Compound & Space group & Case & Method & Remark & Result & observed \\
\hline
β-V₂O₅ & P2₁/m & - & r2SCAN+D3(BJ) & - & volume per atom 11.2 Å³/atom & V2O5 (Pmmn): volume 12.80 Å³/atom (292 K, diffraction) \\
CaYNO & P4/mmm & - & B1WC & - & volume per atom 13.9 Å³/atom & - \\
Ba₃SnO₄ & Pmn2₁ & holes & r2SCAN with spin–orbit coupling & - & thermopower at 900 K for a doping level of 1e+18 cm⁻³ 699 μV/K; thermopower at 900 K for a doping level of 1e+19 cm⁻³ 501 μV/K; thermopower at 900 K for a doping level of 1e+20 cm⁻³ 306 μV/K; thermopower at 900 K for a doping level of 1e+21 cm⁻³ 135 μV/K & - \\
CuZn₂(AsO₄)₂ & P1̄ & T/K = 300 & r²SCAN & - & median heat-carrier MFP 36 nm; median group velocity of heat-carrying phonons 2.7 km/s; median phonon scattering time for heat-carrying modes 11 ps & - \\
La₂Ga & Immm & - & r²SCAN & - & per-atom electron population of the occupied La(5d) states 2.3; band center ε_5d − E_F of occupied La states -1.35 eV; per-atom electron population of the occupied La(4f) states 0.1; band center ε_4f − E_F of occupied La states -0.83 eV; per-atom electron population of the occupied Ga(4s) states 1.2; band center ε_4s − E_F of occupied Ga states -5.79 eV & - \\
Zr₄P₂Se₃S & Pm & under uniaxial strain of -0.75% in the [100] direction & r²SCAN & - & calculated band gap E_g 0.00 eV & - \\
K₂GeOS₂ & C2/m & - & r2SCAN+rVV10 shifted to the HSE06 gap & - & n_b(589 nm) 1.75; refractive index at 59° from [001] at a wavelength of 589 nm 1.86; real part of the refractive index at 589 nm with the electric field 19° off the a axis 2.01 & - \\
ZnAl₂Zr₆N₉ & R3m & - & r²SCAN & - & volume per atom 11.8 Å³/atom & - \\
K₂CuIrH₆ & P3̄m1 & (0001) biaxial strain, ε = +1% & GW (G₀W₀@r2SCAN) & - & calculated lowest direct bandgap 3.298 eV & - \\
Sc₂NiAs₂ & P6₃/mmc & - & r²SCAN & - & worst-axis ρ_0λ 54.2 ×10⁻¹⁶ Ω m² & - \\
TaCu₂Zn & P4mm & - & r²SCAN & - & V_zz(Ta) 16.4 ×10²¹ V/m²; Ta-site field-gradient asymmetry parameter 0.00; absolute value of the nuclear quadrupole coupling constant of tantalum 1259 MHz; highest Ta NQR frequency 270 MHz; V_zz(Zn) -1.77 ×10²¹ V/m²; Zn-site field-gradient asymmetry parameter 0.00 & - \\
zinc-blende InP & - & interstitial carbon (Cᵢ) diffusion, q=+2 & r²SCAN & - & energy barrier for three-dimensional migration 1.17 eV & - \\
Ba₂Pt₄Ge₃As & P4̄m2 & - & r²SCAN & - & V_zz(Ba) 1.44 ×10²¹ V/m²; Ba-site field-gradient asymmetry parameter 0.72; absolute value of the nuclear quadrupole coupling constant of barium 8.22 MHz; highest Ba NQR frequency 4.45 MHz; V_zz(As) -10.3 ×10²¹ V/m²; As-site field-gradient asymmetry parameter 0.00 & - \\
AsS₂ & P2₁ & - & r2SCAN and r2SCAN+rVV10 & signs depend on the cell's orientation & r22^ion -0.58 pm/V; r12^ion -0.23 pm/V; r32^ion -0.34 pm/V; r43^ion -0.31 pm/V; r61^ion -0.13 pm/V; r41^ion 0.18 pm/V & - \\
CaPd₆Bi₆ & Immm & - & r²SCAN & - & interband ε_2 at 3 eV 12; interband ε_2 at 5 eV 7.5 & - \\
Rb₃CeSc₂Te₆ & C2/m & - & r2SCAN+rVV10 & - & opposite-spin valence band edge below the VBM 0.61 eV; energy of the other spin channel's band edge above the conduction band minimum 0.04 eV & - \\